Simulation summary

At the rSCAN level, CoAuIn4 [R-3m, No. 166] ((10-10) in-plane biaxial strain of +2.4%) shows a volume per atom of 22 Å3/atom.
According to r²SCAN+rVV10, Sr4H4I3Br [P4mm] has a volume per atom of 25 Å3/atom.
According to PET-OMat-S (machine-learned potential), VSe (vanadium monoselenide) [P63/mmc, No. 194] (remark: not the ground state) has a volume per atom of 18 Å3/atom. Experimentally, it has a volume of 16.59 Å³/atom (diffraction).
According to r²SCAN+rVV10, LuYS3 [Imm2, No. 44] has a volume per atom of 25 Å3/atom.
According to PET-OMAD-S (machine-learned potential), hcp Mg [P63/mmc] (at 4 GPa) has a volume per atom of 20 Å3/atom. Experiment gives Mg (P63/mmc) at ambient pressure a volume of 23.79 Å³/atom (diffraction).
According to r²SCAN+rVV10, Hg3Ta2O2F8 [P1, No. 1] has a volume per atom of 16 Å3/atom.
At the DFT (r2SCAN) level, EuHfS3 [Pnma, No. 62] shows a volume per atom of 23 Å3/atom.
At the DFT (r2SCAN) level, Nb2CuC MAX phase shows a volume per atom of 14 Å3/atom.
According to SevenNet-0 (machine-learned potential), antifluorite Rb2S [Fm-3m] (+1.6% biaxial strain in the (001) plane) has a volume per atom of 41 Å3/atom. When unstrained Rb2S (Fm-3m) is measured, the volume is 37.31 Å³/atom (diffraction).
At the DFT (PBE) level, HfSiC2 [P-4m2, No. 115] ((001) in-plane biaxial strain of -1%) shows a volume per atom of 13 Å3/atom.
According to r²SCAN+rVV10, GeO (germanium monoxide) [R3m, No. 160] has a volume per atom of 16 Å3/atom.
According to DFT (r2SCAN), MgPtSi [Pnma] has a volume per atom of 16 Å3/atom.
At the DFT (PBE) level, Ba2XeO6 [Fm-3m, No. 225] shows a volume per atom of 17 Å3/atom.
According to r²SCAN+D4, HgAs2Br4 [P-1, No. 2] has a volume per atom of 31 Å3/atom.
According to r²SCAN+rVV10, Lu3As2Te [P63/mmc] has a volume per atom of 24 Å3/atom.
At the hybrid DFT (HSE06) level, Ba2PtO [I4/mcm] shows a volume per atom of 26 Å3/atom.
At the DFT (PBEsol) level, B2 RuGa [Pm-3m] (at 3 GPa) shows a volume per atom of 13 Å3/atom. Experimentally, RuGa (Pm-3m) at ambient pressure has a volume of 13.64 Å³/atom (diffraction).
According to DFT (r2SCAN), Na4Sn3S8 [P-4, No. 81] has a volume per atom of 28 Å3/atom.
At the DFT (r2SCAN) level, Na2Ba4W2O11 [Amm2] shows a volume per atom of 16 Å3/atom.
At the DFT (r2SCAN) level, Fe3Al2Cr3O12 [R3, No. 146] shows a volume per atom of 10 Å3/atom.
According to DFT (r2SCAN), LaFe2H7 [P6/mmm, No. 191] (spin polarization neglected) has a volume per atom of 8 Å3/atom.
At the hybrid DFT (HSE06) level, SrSn2As2 [R-3m, No. 166] shows a volume per atom of 28 Å3/atom. Measurements on it find a volume of 27.27 Å³/atom (diffraction).
According to DFT (r2SCAN), h-magnesium oxide [P63/mmc, No. 194] (at 12 gigapascals) has a volume per atom of 10 Å3/atom. Experiment gives MgO (Fm-3m) at ambient pressure a volume of 9.34 Å³/atom (296 K, diffraction).
According to hybrid DFT (HSE06), ZnGeF6 [Fdd2] has a volume per atom of 15 Å3/atom.
At the PET-OMAD-S (machine-learned potential) level, TiTa2NbN4 [I-4m2, No. 119] shows a volume per atom of 10 Å3/atom.
According to PET-MAD-S 1.6 (machine-learned potential), TaGa3 [I4/mmm, No. 139] ((001) in-plane biaxial strain of +1.2%) has a volume per atom of 16 Å3/atom. Measurements on unstrained TaGa3 (I4/mmm) find a volume of 16.05 Å³/atom (diffraction).
According to DFT (PBEsol), KBrF4 (potassium tetrafluorobromate) [I4/mcm, No. 140] has a volume per atom of 18 Å3/atom. In the lab, KBrF4 (I4/mcm) shows a volume of 17.63 Å³/atom (diffraction).
According to hybrid DFT (HSE06), B2O3 (boron oxide) [P41212, No. 92] has a volume per atom of 14 Å3/atom. Experiment gives B2O3 (P3121) a volume of 9.05 Å³/atom (diffraction).
At the DFT (PBEsol) level, B1 lithium fluoride (uniaxially strained by +0.5% along [001]) shows a volume per atom of 8 Å3/atom. In the lab, unstrained LiF (Fm-3m) shows a volume of 8.17 Å³/atom (diffraction).
According to DFT (r2SCAN), cubic Laves phase Au2Bi has a volume per atom of 22 Å3/atom. Measurements on it find a volume of 20.87 Å³/atom (diffraction).
According to MACE-MPA-0 (machine-learned potential), Ti2CuAl [I4/mmm, No. 139] has a volume per atom of 15 Å3/atom.
According to HSE06+D3, ZrS2Br2 [P-1, No. 2] has a volume per atom of 25 Å3/atom.